Simulation summary

Calculations on potassium cadmium oxide (K2Cd2O3) [P2_1/c, monoclinic] with a calculation of effective masses (r²SCAN on HSE06's structure, without spin-orbit coupling) yield a distance from the holes' edge to the other spin's of 0.00 eV and a mean mass of the heavier carrier in r2SCAN of 1.63 mₑ.
With PBEsol, we obtain for the (010) surface of calcium zinc fluoride (CaZnF4) [Cmmm, orthorhombic] (10.6 Å slab) a surface energy of 0.50 J/m2.
Calculations on Be [P6_3/mmc, hexagonal] (-1.5% (10-10) biaxial strain) with PBEsol yield a phonon-limited resistivity at 300 K of 3.3 μΩ cm. Experiment gives unstrained Be (hexagonal, P63/mmc) a resistivity of 4 μΩ cm.
With HSE06, we obtain for rubidium nickel oxide (RbNi3O4) [P4/mmm, tetragonal] a theoretical least direct gap of 2.24 eV.
With PBE, we obtain for ZrCoH3 [Cmcm] a largest atomic moment of 0.62 μB, a magnetisation of 0.00 T, a size of the spin polarisation at Fermi level of 0.0 % and a lead of parallel spins over the best other order of -7 meV per magnetic atom.
Calculations on InAl2PAs2 [I-4m2, tetragonal] with PET-OMat-S+D3(BJ) (machine-learned potential) yield a lowest optical phonon at the zone centre (negative if imaginary) of 58.87 cm⁻¹.
With r2SCAN, we obtain for a two-dimensional crystal of Ge2SSe [Pmc2_1, orthorhombic] (number of layers: 1) (remark: doubtful: it includes the strain energy of another functional's geometry) a cleavage energy of 0.24 J/m2.
With vdW-DF2, we obtain for NaNCO [R3m, rhombohedral] a formation energy of -1.23 eV/atom. Experimentally, it has a formation enthalpy of -405 kJ/mol (298.15 K, critically evaluated thermochemical data).
With r2SCAN, we obtain for silver magnesium scandium fluoride (AgMgScF6) [Imma, orthorhombic] a density of 3.35 g/cm³, an energy above competing phases of 49 meV/atom and a cohesive energy of 4.93 eV/atom.
With GFN1-xTB (tight binding), we obtain for SnGe [F-43m] an energy of mixing from Ge and Sn in the Fd-3m structure of -189.8 meV/atom.
With PBEsol, we obtain for rubidium sodium rhodium fluoride (Rb2NaRhF6) [Fm-3m, cubic] a lowest optical phonon at the zone centre (negative if imaginary) of 63.04 cm⁻¹.
With mBJ, we obtain for Sc2InYN4 [Cmmm] a mean electron effective mass of 0.45 m_e.
With PBEsol, we obtain for TiCu2Al intermetallic [Fm-3m, cubic] (pressurized to 8 GPa) a volume of 12.6 Å³/atom. In experiments on TiCu2Al (Fm-3m) at ambient pressure, the volume is 13.66 Å³/atom (diffraction).
With r2SCAN, we obtain for NaBe2(BO3)F2 [R32] a formation energy of -2.97 eV/atom.
Calculations on lithium manganese oxide (Li5Mn4O10) [P1, triclinic] with r²SCAN+U yield a theoretical least direct gap of 1.85 eV.
Calculations on CaPb [P4/mmm] with PBE yield a volume of 30.3 Å³/atom.
Calculations on uranium gallium nitride (U5Ga3N) [P6_3/mcm, hexagonal] with r2SCAN yield a density of 12.13 g/cm³, an energy above competing phases of 104 meV/atom, a cohesive energy of 4.94 eV/atom and a states at Fermi level of 1.27 per eV per atom.
With r2SCAN, we obtain for Th6MgAu3 intermetallic [P6_3mc, hexagonal] (ISPIN = 1) a formation energy of -0.31 eV/atom.
With r²SCANh, we obtain for BeClF [Pna21] a volume of 18.2 Å³/atom.
With LDA, we obtain for sodium yttrium sulfide (NaYS2) [R-3m, rhombohedral] (with the lattice vectors of NaInS2) a lowest optical phonon at the zone centre (negative if imaginary) of 153.6 cm⁻¹.
Calculations on NbRu2Al intermetallic [Fm-3m, cubic] (pressurized to 12 GPa) with PET-OMAD-S (machine-learned potential) yield a volume of 13.7 Å³/atom. In experiments on NbRu2Al (Fm-3m) at ambient pressure, the volume is 14.43 Å³/atom (diffraction).
Calculations on Cs2Hg2ZnPo4 [C222] with r²SCAN+rVV10 yield a volume of 39.1 Å³/atom.
Calculations on H2Si2O3 [P321, trigonal] with DD-r²SCANH yield an excess of the least direct gap over the band gap by DD-r2SCANH of 0.48 eV.
Calculations on LiNbO3-type MgTiO3 [R3c, rhombohedral] (temperature: 600) with Boltzmann equation in PET-MAD, on a structure that the potential relaxed and DFT didn't yield a mean lattice thermal conductivity at 600 K by the Boltzmann equation in a learned potential of 6.44 W/(m K), a lattice thermal conductivity in its best direction at 600 K by the Boltzmann equation in a learned potential of 6.71 W/(m K), a lattice thermal conductivity in its worst direction at 600 K by the Boltzmann equation in a learned potential of 5.91 W/(m K), a ratio of the best direction's lattice thermal conductivity to the worst's at 600 K by the Boltzmann equation in a learned potential of 1.14, a mean lattice thermal conductivity with one isotope of each element at 600 K by the Boltzmann equation in a learned potential of 6.47 W/(m K) and a mean width of the phonons, as a share of their frequency, at 600 K by the Boltzmann equation in a learned potential of 3.2 %.
Calculations on RbAlGe3O8 [P4_2/m, tetragonal] with r²SCAN+rVV10 yield a density of 5.57 g/cm³, an energy above competing phases of -21 meV/atom and a cohesive energy of 5.29 eV/atom.
Calculations on Sc2ZrAs2Se2 [P2_1/m, monoclinic] with r²SCAN+rVV10 yield a formation energy of -1.59 eV/atom.
Calculations on a sheet of WMoS4 [Cm] (1 layer) with LDA yield a cleavage energy of 0.33 J/m2.
Calculations on RbMgSF [I-4m2, tetragonal] with r²SCAN+rVV10 yield a formation energy of -2.23 eV/atom.
With r2SCAN, we obtain for C2HN3 [Cmc2_1, orthorhombic] an electronic permittivity of 4.55, a lowest optical vibration at Γ of 410 cm⁻¹, a highest vibration at Γ, with the longitudinal shift of 3335 cm⁻¹ and a mean frequency of the polar vibrations of 689 cm⁻¹.
With r²SCAN+rVV10, we obtain for Tl2Ni3IrTe6 [P-3m1] a net magnetic moment of 0.00 μB/atom.
Calculations on α-PtO2 [P-3m1, trigonal] with rev-vdW-DF2 yield a formation energy of -0.56 eV/atom. When PtO2 (phase not stated) is measured, the formation enthalpy is -134 kJ/mol (298 K).
Calculations on BaAuH [P-6m2] with r²SCAN+rVV10 yield a net magnetic moment of 0.00 μB/atom.